HSE06 run on SrO (P6₃/mmc) finished: theoretical minimum direct band gap = 4.00 eV, theoretical E_g^SOC = 4.00 eV; vs measured: SrO (Fm-3m): band gap = 5.7 eV; SrO (NaCl structure, Fm-3m): smallest direct gap = 5.79 eV (2 K, at X)
HSE06 run on BaGa₂As₂ (P2₁/c) finished: theoretical minimum direct band gap = 1.86 eV